According to r2SCAN, O<sub>7</sub>Rb<sub>6</sub>Si<sub>2</sub> (P2<sub>1</sub>/c, monoclinic) has a rate of change of the band gap with pressure of 133 meV/GPa, a computed change in band gap per unit volumetric strain of -5.57 eV, a computed direct band gap deformation potential ∂E<sub>g</sub>,dir/∂ln V of -5.57 eV and a bulk modulus of 41.7 GPa.
According to PET-OMat-S (machine-learned potential), MgSrZn (P4/nmm, tetragonal) has a VRH shear modulus G of 12.37 GPa, a Young's modulus E in the Hill approximation of 31.92 GPa, a c<sub>11</sub> of 35.83 GPa, a c<sub>12</sub> of 25.00 GPa, a c<sub>13</sub> of 18.77 GPa and a c<sub>33</sub> of 33.25 GPa.
At the HSE12 level, CGaW<sub>2</sub> (P6<sub>3</sub>/mmc, hexagonal) (at 3 GPa) shows a lowest zone-centre optic mode frequency (negative when imaginary) of 62.33 1/cm.
According to r2SCAN, K3FeO2 (P41212) has a mean force-constant self-term for K of 37 N/m, a mean force-constant self-term for Fe of 247 N/m and a mean force-constant self-term for O of 146 N/m.
According to r2SCAN+rVV10, STeY<sub>2</sub> (R3m, rhombohedral) has a −Re(ε)/Im(ε) at a wavelength of 633 nm of 0.08, a solar absorptance α<sub>s</sub> (opaque) of 53 %, a T<sub>lum</sub> (film thickness 10 nm) of 48 %, an energy width ΔE of the hyperbolic window of 0.00 eV and a mean imaginary part of the interband dielectric function from 800 to 2500 nm of 31.
At the r2SCAN level, the (112) B<sub>4</sub>Ta<sub>3</sub> surface (Immm, orthorhombic) (B-terminated, with TaB beneath) shows a surface relaxation Δz of the outer B atoms (relative to the slab center, outward positive) of -0.05 angstrom.
According to r2SCAN, Ruddlesden–Popper O<sub>7</sub>Sr<sub>3</sub>Ti<sub>2</sub> (-4.5% biaxial strain in the (110) plane) has an atomic volume of 12 A^3/atom. Measurements on unstrained O7Sr3Ti2 (I4/mmm) find a volume of 12.92 Å³/atom (diffraction).
According to r2SCAN, AgBaCrSe<sub>3</sub> (P2<sub>1</sub>/m, monoclinic) has an average spin moment per Cr atom including induced moments of 3 μB.
At the r2SCAN level, AgCo<sub>15</sub>Sn<sub>4</sub> (P4/mmm, tetragonal) shows a computed E<sub>gap</sub> of 0.0 eV.
At the r2SCAN level, CaNiRuP2 (#119) shows an avg. Bader vol. (Ca) of 12.1 Å^3, an avg. Bader vol. (Ni) of 12.0 Å^3, an avg. Bader vol. (Ru) of 16.6 Å^3 and an avg. Bader vol. (P) of 17.2 Å^3.
According to r2SCAN, Pd<sub>5</sub>Si (Cmcm, orthorhombic) has a DOS near E<sub>F</sub> (about ±0.4 eV) of 0.646 states/eV per atom.
According to r2SCAN, the (11-20) surface of MnFe6 (P-6m2) has a surface energy γ of 2.0 J m⁻².
According to r2SCAN, MgO<sub>4</sub>S (Pmn2<sub>1</sub>, orthorhombic) has an avg. Bader vol. (Mg) of 5.0 Å^3, an avg. Bader vol. (S) of 3.3 Å^3 and an avg. Bader vol. (O) of 14.0 Å^3.
At the r2SCAN level, S<sub>2</sub>Zn (Pa-3, cubic) shows a high-frequency edge of the phonon DOS of 502 1/cm, a phonon band center of 214 1/cm, a first-moment Debye temperature of 411 K, a largest phonon DOS gap of 226 1/cm, a phonon zero-point energy E<sub>ZP</sub> of 39.8 meV/atom and a heat capacity per unit mass at constant volume and 298 K of 0.519 kJ/(kg K).
At the r2SCAN+U level, BaMn2(AsO4)2 (R-3) shows a computed smallest direct gap of 3.00 eV.
According to r2SCAN, Ca<sub>2</sub>CdHg<sub>3</sub>O<sub>6</sub> (C2/m, monoclinic) has a net magnetic moment μ of 0.0 μ_B/atom.
At the r2SCAN level, BaGeSr (Pnma, orthorhombic) shows a second-order elastic constant C<sub>44</sub> of 17.5 GPa, a second-order elastic constant C<sub>55</sub> of 15.7 GPa and a second-order elastic constant C<sub>66</sub> of 20.7 GPa.
At the vdW-DF2 level, KRbMnF5 (Pmmm) shows a net magnetic moment μ of 0.5 μ_B/atom.
According to HSE06, InLi<sub>5</sub>O<sub>4</sub> (P2/m, monoclinic) has a computed smallest direct gap of 5.19 eV and a computed band gap with SOC of 4.99 eV.
According to r2SCAN, AlHf<sub>2</sub>Ni<sub>2</sub>Sb (I-42d, tetragonal) has a wavenumber of the most intense infrared band of 224 1/cm, an integrated IR intensity (strongest peak) of 434 km/mol, a total infrared intensity of 1812 km/mol and a highest polar LO phonon frequency of 318 1/cm.
According to r2SCAN+rVV10 with HSE06 band edges, hexagonal hafnium(0001) on cubic zinc sulfide (110) (remark: this method failed a lab check: a barrier's change between two metals on one substrate) has an n-type SBH of 0.774 eV and a p-type SBH of 2.63 eV.
At the r2SCAN with HSE06 band edges level, F on O's site in La2WO6 (Pmn21) (site 2a at 0 0.01 0.54) (remark: further charges may be stable) shows a N<sub>unpaired</sub> (q = +1) of 0.00 and a N<sub>unpaired</sub> (q = 0) of 1.
According to r2SCAN, neutral Mn on the Ga site (Mn<sub>Ga</sub>) in AlGaMn (P4<sub>2</sub>/mmc, tetragonal) (24-atom cell) has an average outward relaxation of the first-neighbor shell around the defect of 0.018 angstrom and a largest displacement of a host atom of 0.129 angstrom.
According to r2SCAN, AsBiHf<sub>2</sub> (R3m, rhombohedral) has a Bader partial charge averaged over Hf sites of 1.54 e, a Bader partial charge averaged over Bi sites of -1.21 e and a Bader partial charge averaged over As sites of -1.86 e.
At the HSE06 + spin-orbit coupling level, electron carriers in AgAsO<sub>3</sub> (C2/m, monoclinic) shows a Seebeck coefficient (1e+18 cm⁻³ doping, 600 K) of -433 μV K⁻¹, a Seebeck coefficient (1e+19 cm⁻³ doping, 600 K) of -240 μV K⁻¹ and a Seebeck coefficient (1e+20 cm⁻³ doping, 600 K) of -85 μV K⁻¹.
At the r2SCAN level, AlAsIn<sub>3</sub>P<sub>3</sub> (Cm, monoclinic) (+1.2% biaxial strain in the (010) plane) shows a longest Al–X distance (X = first-shell neighbor) of 2.480 angstrom and an ε<sub>⊥</sub> (normal to the (010) plane) of -0.763 %.
According to PBEsol, Cu<sub>3</sub>Ga<sub>2</sub>Y (P6<sub>3</sub>/mmc, hexagonal) has a ΔE<sub>f</sub> of -0.4 eV per atom.
At the r2SCAN+U level, Ba<sub>2</sub>Cu<sub>2</sub>F<sub>12</sub>Ni (P-1, triclinic) shows a shear modulus G of 29.0 GPa, a Young's modulus of 75.1 GPa, a Poisson's ratio (μ) of 0.29, a D<sub>calc</sub> of 5.11 g/cm³, a bulk modulus of 59.1 GPa and a universal anisotropy of 0.76.
According to AM05, Ag8InSbBi2 (P-4m2) (2 + 2 superlattice) (remark: doubtful: it includes the strain energy of another functional's geometry) has a ΔE<sub>f</sub> of 0.1 eV per atom.
At the r2SCAN level, As<sub>2</sub>Pd<sub>7</sub>Sn (I4/mmm, tetragonal) shows an incompressibility of 155 GPa.
At the r2SCAN + spin-orbit coupling level, electron carriers in O<sub>4</sub>SnZr (C2/c, monoclinic) shows a Seebeck coefficient (1e+18 cm⁻³ doping, 600 K) of -642 μV K⁻¹, a Seebeck coefficient (1e+19 cm⁻³ doping, 600 K) of -445 μV K⁻¹, a Seebeck coefficient (1e+20 cm⁻³ doping, 600 K) of -261 μV K⁻¹ and a Seebeck coefficient (1e+21 cm⁻³ doping, 600 K) of -108 μV K⁻¹.
At the r2SCAN shifted to the HSE06 gap level, BeNaO<sub>4</sub>P (I-4, tetragonal) shows an ordinary-ray index of refraction at a wavelength of 589 nm of 1.54 and a refractive index n<sub>c</sub> at 589 nm of 1.53. As measured, BeNaO4P (beryllonite, P21/c) has a refractive index of 1.558 (at 589 nm, single listed index) and a refractive index of 1.55 (at 589 nm, mean over polarisations).